Calculated properties

compound & symmetry & system & measured & functional & remark & result \\
\hline
benitoite-type BaSi₄O₉ & - & O-site vacancy (V_O), site 12l at 0.11 0.44 0.11 & - & HSE06 & further charges may be stable & double donor level (2+/1+) above E_v 2.08 eV; double donor level (2+/1+) below E_c 4.11 eV; donor level (1+/0) above E_v 3.00 eV; donor level (1+/0) below E_c 3.19 eV \\
VO₂ & Imm2 & - & VO2 (monoclinic, P21/c): density 4.65 g/cm³ (X-ray density) & r2SCAN+U & - & calculated density 4.09 g/cm³ \\
LaY₃V₄O₁₆ & C222 & at 600 K & - & r2SCAN & - & percentage ratio of third-order to harmonic forces under classical thermal sampling 19; percent 4-phonon contribution to τ⁻¹ of heat-carrying phonons 14; percentage contribution of tunneling to thermal conductivity 25 \\
C₄H₁₄MoN₂S₄ & P1̄ & - & - & r2SCAN+rVV10 & - & splitting of the top two valence bands 0.02 eV \\
Sr₂NF & R3̄m & at 300 K & - & r2SCAN & - & median free path of the heat carriers 5.8 nm; median v_g of heat-carrying phonons 2.6 km s⁻¹; median relaxation time of heat-carrying phonons 2.3 ps \\
PbGa₂O₄ & Ama2 & - & - & r2SCAN & signs depend on the cell's orientation & purely electronic Pockels coefficient r51 -0.06 pm/V; purely electronic Pockels coefficient r33 -1.35 pm/V; purely electronic Pockels coefficient r42 0.46 pm/V; purely electronic Pockels coefficient r13 -0.06 pm/V; purely electronic Pockels coefficient r23 0.48 pm/V \\
Sc₆CSe₂ & P2₁/c & - & - & r2SCAN & - & Sc 3d projected DOS at the Fermi level (states/eV per Sc atom) 1.10; C 2p projected DOS at the Fermi level (states/eV per C atom) 0.15; Se 4p projected DOS at the Fermi level (states/eV per Se atom) 0.054 \\
CrCl₂ & P2₁/c & - & CrCl2 (Pnnm): density 2.93 g/cm³ & r2SCAN+U & - & energy above the ground-state hull 0.0 meV atom⁻¹; calculated density 2.90 g/cm³ \\
Co2Si-type Sr₂Ge & - & - & - & r2SCAN & - & net magnetic moment μ 0.00 μB per atom \\
Ag₂Sb & C2/c & - & - & SevenNet-l3i5 (machine-learned potential) & doubtful: it relaxed to a cell whose proportions differ from the given one's by over 8% & lowest Γ-point phonon frequency excluding acoustic modes (imaginary reported as negative) 24.29 cm^-1 \\
SrLaGaO4 & I4mm & Si on Ga's site & - & r2SCAN with HSE06 band edges & further charges may be stable & donor level (1+/0) above E_v 4.77 eV; donor level (1+/0) below E_c 0.01 eV \\
β-Nb₃Br₈ & - & - & volume 25.64 Å³/atom (diffraction) & r2SCAN+rVV10 & - & volume per atom 25.8 Å³ per atom \\
AgBiO₂ & P2₁/m & - & - & r2SCAN+rVV10 & - & theoretical minimum vertical gap between the valence and conduction bands 1.96 eV; theoretical fundamental gap including spin–orbit effects 1.72 eV \\
c-In₂O₃ & - & Hf-C pair (Hf_In–C_O) & - & r2SCAN & the host may rearrange around C_O–Hf_In(+5); C_O–Hf_In(+5) may not be converged; the host may rearrange around C_O(+4) & binding energy E_b ((C_O-Hf_In)••••• formed from C_O•••• + Hf_In•, isolated defects minus complex) -1.65 eV \\
Mg₃Mn₃Se₄Te₂ & P3m1 & +2% biaxial strain in the (0001) plane & - & HSE06 & not the ground state & lowest Γ-point phonon frequency excluding acoustic modes (imaginary reported as negative) 25.34 cm^-1 \\
Zr₆TiIn₅ & P2/m & - & - & r2SCAN & - & mean Bader basin volume V_Bader of Zr 19.0 Å3; mean Bader basin volume V_Bader of Ti 16.4 Å3; mean Bader basin volume V_Bader of In 26.2 Å3 \\
Tl₃Ca₂US₆ & C2/m & - & - & r2SCAN+rVV10 & - & theoretical energy gap 1.45 eV \\
TiPt₂Al₅ & I4/mmm & +1.2% uniaxial strain along [100] & - & r2SCAN & - & D(E) averaged from about 0.2 eV below to about 0.2 eV above E_F 0.285 states/eV per atom; energy relative to the unstrained structure 1.214 meV atom⁻¹; stress along the uniaxial loading direction (positive for tension) 2.143 GPa \\
MgSc₃Fe₈ & R3m & - & - & r2SCAN+rVV10 & - & D(E) averaged from about 0.4 eV below to about 0.4 eV above E_F 0.758 states/eV per atom; spin polarization near E_F -52.02 %; largest atomic spin magnetic moment 2.600 Bohr magnetons \\
CeZn₂ & Imma & - & - & r2SCAN & - & bandwidth of hyperbolic dispersion 0.00 eV; absorptive part ε_2 of the interband dielectric function averaged from 800 to 2500 nm 41 \\
PtTiSe₄ & P2/m & - & - & HSE06 & - & theoretical minimum vertical gap between the valence and conduction bands 0.63 eV; theoretical fundamental gap including spin–orbit effects 0.37 eV; theoretical SOC-corrected minimum direct gap 0.51 eV \\
Hf₂GeSiTe₂ & Pccm & - & - & r2SCAN & - & electrical resistivity of a square nanowire 8 nm wide at 300 K (r2SCAN) 21.0 μΩ·cm \\
C₅H₄N₂O₃Se₂ & P1̄ & on the lattice of C5H4N2O3S2 & - & rVV10 & - & CBM effective mass 2.35 mₑ \\
Bi₂SbTe & R3̄m & - & - & r2SCAN+rVV10 & - & L* 96; CIELAB a* 0.00; CIE b* 0.00; chroma C* 1 \\
Cs₂RbNpF₈ & I4̄m2 & - & - & r2SCAN+U & - & saturation magnetization 0.092 T \\
Sr₃Mn₂WO₉ & P3̄m1 & (0001) surface, top layer half a layer of Mn, then Sr & - & r2SCAN & - & workfunction 2.40 eV \\
BaNiCo3O8 & R-3m & - & - & r2SCAN+U & - & vibrational Helmholtz free energy at 50 K 75 meV atom⁻¹; vibrational Helmholtz free energy at 100 K 74 meV atom⁻¹; vibrational Helmholtz free energy at 200 K 67 meV atom⁻¹; vibrational Helmholtz free energy at 298 K 53 meV atom⁻¹; vibrational Helmholtz free energy at 600 K -22 meV atom⁻¹; vibrational Helmholtz free energy at 1000 K -177 meV atom⁻¹ \\
K₃Tc₄O₁₂ & P4/mmm & - & - & r2SCAN+rVV10 & - & volume per atom 11.9 Å³ per atom \\
LaTe₃ & Cmcm & - & - & MS2 & - & heat of formation -1.16 eV atom⁻¹ \\
Y₂Au₁₂Si₇ & P3̄ & - & - & r2SCAN & - & Fermi-level DOS including spin-orbit effects 0.29 per eV per atom \\
LiMgPdF6 & P42nm & - & - & r2SCAN & - & V_zz at the Li nucleus -0.101 ×10²¹ V/m²; η_Q(Li) 0.23; Li quadrupolar coupling magnitude 0.098 MHz; highest Li NQR frequency 0.049 MHz; V_zz at the Mg nucleus -1.26 ×10²¹ V/m²; η_Q(Mg) 0.70 \\
Ba₂SrO₃ & Immm & at 300 K & - & r2SCAN & - & lattice thermal conductivity 2.7 W/mK; lattice thermal conductivity without isotope scattering 2.7 W/mK; lattice thermal conductivity at a grain size of 100 nm 2.0 W/mK; thermal diffusivity α (lattice only) 1.4 mm²/s; volumetric heat capacity at constant volume 1.93 MJ/(m³ K); heat-capacity-weighted mean anharmonic linewidth relative to frequency (%) 7.7 \\